alpha-Fe2O3 [R-3c]; r²SCAN+U; calculated smallest valence-to-conduction band separation at the same k-point: 2.46 eV; vs observed: smallest direct gap 2.58 eV (corundum, photoelectrochemical spectral response)
orthorhombic CsAuTe [Pmma]; HSE06; calculated smallest valence-to-conduction band separation at the same k-point: 1.78 eV
Li2BaGeS4 [I-42m]; HSE06; calculated smallest valence-to-conduction band separation at the same k-point: 3.15 eV; vs observed: band gap 3.66 eV (powder)
monoclinic CoThI<sub>4</sub>Br<sub>2</sub> [C2]; r²SCAN+U; calculated smallest valence-to-conduction band separation at the same k-point: 2.31 eV
NaCuNb2S4 [P3m1]; HSE06; calculated smallest valence-to-conduction band separation at the same k-point: 0.88 eV
hexagonal BaNbO<sub>3</sub> [P6<sub>3</sub>/mmc]; r2SCAN; calculated smallest valence-to-conduction band separation at the same k-point: 0.10 eV
cubic Pb<sub>3</sub>GeS<sub>4</sub> [Pm-3m]; HSE06; calculated smallest valence-to-conduction band separation at the same k-point: 0.34 eV
orthorhombic CsGaSiO<sub>4</sub> [Pna2<sub>1</sub>]; HSE06; calculated smallest valence-to-conduction band separation at the same k-point: 5.90 eV
layered α-LiAlO<sub>2</sub>; HSE06; calculated smallest valence-to-conduction band separation at the same k-point: 8.57 eV; density ρ: 3.43 g/cm^3; formation energy ΔE<sub>cp</sub> relative to the most competing phases: -82 meV/atom; vs observed: density 3.41 g/cm³ (α)
hexagonal Sr<sub>10</sub>V<sub>6</sub>O<sub>25</sub> [P-6]; HSE06; calculated smallest valence-to-conduction band separation at the same k-point: 3.55 eV
Bi(TeO3)F [P21/c]; r²SCAN+D4; calculated smallest valence-to-conduction band separation at the same k-point: 3.77 eV
monoclinic Na<sub>2</sub>MnSe<sub>3</sub> [C2/m]; r²SCAN+rVV10; calculated smallest valence-to-conduction band separation at the same k-point: 0.83 eV
ternary skutterudite Rh2Ge3S3 [R-3]; HSE06; calculated smallest valence-to-conduction band separation at the same k-point: 1.38 eV
hexagonal Ca<sub>3</sub>NiC<sub>6</sub> [P6<sub>3</sub>/m]; r2SCAN; calculated smallest valence-to-conduction band separation at the same k-point: 0.63 eV
tetragonal LaPaO<sub>4</sub> [P4/mmm]; HSE06; calculated smallest valence-to-conduction band separation at the same k-point: 4.08 eV
monoclinic ordered Hg<sub>0.5</sub>Cd<sub>0.5</sub>O [Cm]; r2SCAN; calculated smallest valence-to-conduction band separation at the same k-point: 0.86 eV
Ba2RhIrN2 [I4/mmm]; HSE06; calculated smallest valence-to-conduction band separation at the same k-point: 0.18 eV
tetragonal K<sub>2</sub>NpO<sub>4</sub> [I4/mmm]; r2SCAN; calculated smallest valence-to-conduction band separation at the same k-point: 1.66 eV
cubic OsSeS [P2<sub>1</sub>3]; HSE06; calculated smallest valence-to-conduction band separation at the same k-point: 0.87 eV
hexagonal RbLiTeS<sub>3</sub>O<sub>12</sub> [P6<sub>3</sub>]; r2SCAN; calculated smallest valence-to-conduction band separation at the same k-point: 3.79 eV
triclinic LiOH·H<sub>2</sub>O [P1]; HSE06; calculated smallest valence-to-conduction band separation at the same k-point: 6.66 eV
tetragonal Ag<sub>2</sub>HgI<sub>4</sub>; HSE06; calculated smallest valence-to-conduction band separation at the same k-point: 2.22 eV; vs observed: Ag2HgI4 (I-4): band gap 2.45 eV (nanostructure, diffuse reflectance)
trigonal Gd<sub>2</sub>SnS<sub>2</sub>Br<sub>4</sub> [P-3m1]; r²SCAN+rVV10; calculated smallest valence-to-conduction band separation at the same k-point: 2.34 eV
rhombohedral Li<sub>4</sub>SrP<sub>2</sub> [R-3m]; HSE06; calculated smallest valence-to-conduction band separation at the same k-point: 2.48 eV; density ρ: 2.39 g/cm^3; formation energy ΔE<sub>cp</sub> relative to the most competing phases: -14 meV/atom